compound; space group; system; method; calculated band gap [eV]; expt.
zinc-blende mercuric selenide; -; (001) biaxial strain, ε = +3%; DFT (PBEsol); 0.0; unstrained HgSe (F-43m): band gap = 0.0 eV (zero-gap material)
rhombohedral Ti2H5; R-3m; -; DFT (PBEsol); 0.0; -
triclinic Be2P2S6; P-1; -; GW (G0W0@r2SCAN); 3.4; -
tetragonal HgCdSiTe4; P-42_1m; start: r²SCAN; GW (G0W0@r2SCAN); 2.0; -
cubic Mg3SiO; Pm-3m; -; hybrid DFT (HSE06); 0.0; -
monoclinic Al2GaP3; Cc; (001) biaxial strain, ε = +3%; r2SCAN+D3(BJ); 1.7; -
Na2Pd3S4; Immm; -; DFT (r2SCAN); 0.8; -
tetragonal GaAl2N2As; I-4m2; -; DFT (r2SCAN); 0.0; -
orthorhombic PbLuCuS3; Cmcm; -; DD-r2SCANH with spin-orbit coupling; 2.0; -
tetragonal lead monoxide; P4/nmm; sheet, 4 monolayers; hybrid DFT (HSE06); 2.3; PbO (P4/nmm): band gap = 1.94 eV (an indirect gap, at 300 K, by optical absorption, on a single crystal)
tetragonal CaCoO2; I-42d; -; r2SCAN+U; 2.8; -
zinc-blende AlP; F-43m; -; HSE06@PBE; 2.3; band gap = 2.45 eV (300 K)
CsMo3Te3; P63/m; -; r2SCAN+rVV10; 0.0; -
wurtzite aluminum nitride; -; (0001) biaxial strain, ε = -1.5%; GW (G0W0@PBE); 6.0; unstrained AlN (wurtzite, P63mc): band gap = 6.3 eV (298 K)
rhombohedral ordered Ba0.5Sr0.5BiO3; R3; -; hybrid DFT (HSE06); 1.3; -
WC-type molybdenum phosphide; -; at 2 GPa; DFT (PBE); 0.0; MoP (P-6m2) at ambient pressure: band gap = 0 eV (a metal, no gap)
monoclinic TlV2F6; C2/m; -; r2SCAN+U; 0.0; -
scotlandite (lead(II) sulfite); -; -; hybrid DFT (HSE06); 4.4; -
monoclinic zirconium molybdate; C2/c; -; r2SCANh; 4.2; -
tetragonal ordered Sr0.5Ca0.5S; P4/mmm; -; HSE06 with spin-orbit coupling; 3.4; -
BaTe; F-43m; -; DFT (r2SCAN); 2.9; -
hexagonal ordered La5Ge1.5Si1.5; P-62m; -; DFT (r2SCAN); 0.0; -
trigonal disodium hexafluorozirconate; P-31m; -; r2SCAN0; 10.8; -
cubic Mg3NF3; Pm-3m; -; HSE06@PBE; 5.2; -
trigonal RbLuCdF6; P-3; -; hybrid DFT (HSE06); 6.6; -
monoclinic TaO2(ClO2); C2/m; -; r2SCAN+rVV10; 2.5; -
zinc-blende BP; F-43m; +1.2% uniaxial strain along [111]; GW (G0W0@PBEsol); 1.9; unstrained BP (adamantine, F-43m): band gap = 2.0 eV (300 K)
tetragonal Pt2TiGa; I4/mmm; -; DFT (r2SCAN); 0.0; -
InO(OH); Pmn21; -; DD-r2SCANH with spin-orbit coupling; 4.6; optical gap = 3.7 eV (at an unstated temperature, by diffuse reflectance, on a powder)
Ti2NbTa2C5; R3m; -2.25% uniaxial strain along [0001], other dimensions held; DFT (r2SCAN); 0.0; -
R-Nb2O5; C2/m; -; hybrid DFT (HSE06); 3.7; Nb2O5 (amorphous): band gap = 3.4 eV
KAsF6; P-31c; -; hybrid DFT (HSE06); 8.5; -